With r²SCAN+rVV10 shifted to the HSE06 gap, we obtain for Na₂BaGeTe₄ (I4̄2m) a calculated E$_{onset}$ − E$_{g}$ of 1.12 eV, an E$_{onset}$ (direct absorption, α = 10/μm) of 2.47 eV, a direct-transition absorption coefficient α(589 nm) of 2.0 per μm and a maximum theoretical PV efficiency for a 0.5-micrometer-thick absorber (direct absorption only) of 9.2 %.

Calculations on SiB$_{3}$ (110) covered by Rh (111) with r²SCAN+rVV10 with HSE06 band edges (remark: this method failed a lab check: a barrier's change between two metals on one substrate) yield an n-type SBH of 0.900 eV and a p-type SBH of 1.29 eV.

Calculations on cubic Ba$_{2}$MnHfO$_{6}$ (Fm-3m) with r²SCAN+U yield an average spin moment per Mn atom including induced moments of 3 μ_B.

With AMSET (r²SCAN's bands fitted to HSE06's, with spin-orbit coupling), we obtain for orthorhombic InGa$_{12}$AlN$_{14}$ (Pmm2) (temperature: 300, bands: hse06, carriers: holes, doping: 19) a S (AMSET, p = 10¹⁹ cm⁻³, T = 300 K) of 259 μV K⁻¹.

With DFT (r2SCAN), we obtain for orthorhombic Mg$_{2}$ZnSe$_{2}$S (Cmc2$_{1}$) a highest linear electro-optical (Pockels) coefficient of 0.32 pm/V, a maximum electro-optic figure of merit n³r of 3.15 pm/V and a maximum n³r/ε with ε along the applied field of 0.43 pm/V.

Calculations on tetragonal Hf$_{2}$ZrAl (P4/mmm) with DFT (r2SCAN) yield an average Bader charge of Hf of 0.25 e, an average Bader charge of Zr of 0.53 e and an average Bader charge of Al of -1.04 e.

With r²SCAN+rVV10, we obtain for C10H10LiNO3 (C2) an average Bader volume of Li of 3.1 Å^3, an average Bader volume of C of 9.3 Å^3, an average Bader volume of O of 17.4 Å^3, an average Bader volume of N of 13.1 Å^3 and an average Bader volume of H of 6.1 Å^3.

With DFT (r2SCAN), we obtain for monoclinic CaCu$_{2}$F$_{6}$ (C2/m) an energy separation to the next valence band of the same spin of 0.00 eV.

Calculations on cubic Ba$_{12}$Zn$_{6}$In (Im-3) with DFT (r2SCAN) yield a bulk modulus B$_{0}$ of 14 GPa.

Calculations on MgZnTl2F6 (Fm-3m) with vdW-DF3-opt1 yield a calculated band-gap energy of 3.98 eV.

Calculations on tetragonal Co$_{5}$Ga$_{4}$Al (1 0 1) (P4/mmm) (11.1-Å-thick slab) with DFT (r2SCAN) (remark: doubtful) yield a work function of 4.16 eV.

With r²SCAN+rVV10, we obtain for tetragonal BaAg$_{2}$SiSe$_{4}$ (1 0 0) (I-42m) (top layer 2 Se, then BaAg$_{2}$Si) a surface energy per unit area of 0.44 J m⁻².

Measurements on HBr (Cmc21) at ambient pressure find a volume of 23.36 Å³/atom (diffraction). Calculations on hydrogen bromide phase III (under 1 GPa pressure) with rVV10 yield an atomic volume of 19.6 Å3/atom.

With HSE03, we obtain for O3-lithium chromium oxide (-0.8% [0001] uniaxial strain) (remark: not the ground state) a net magnetization of 0.75 μB/atom.

Calculations on orthorhombic Ba$_{2}$Ca$_{3}$Mg$_{2}$ (0 0 1) (Cmmm) (top layer a half layer of CaMg$_{2}$, then Ba$_{2}$Ca$_{2}$) with DFT (r2SCAN) yield a surface relaxation Δz of the outer Ca atoms (relative to the slab center, outward positive) of -0.02 Å and a surface relaxation Δz of the outer Mg atoms (relative to the slab center, outward positive) of 0.01 Å.

With DFT (r2SCAN), we obtain for Ag4SeF2 (Fdd2) an ε$_{1}$ at 633 nm of 5.9 and an imaginary part of the dielectric constant at a wavelength of 633 nm of 5.7.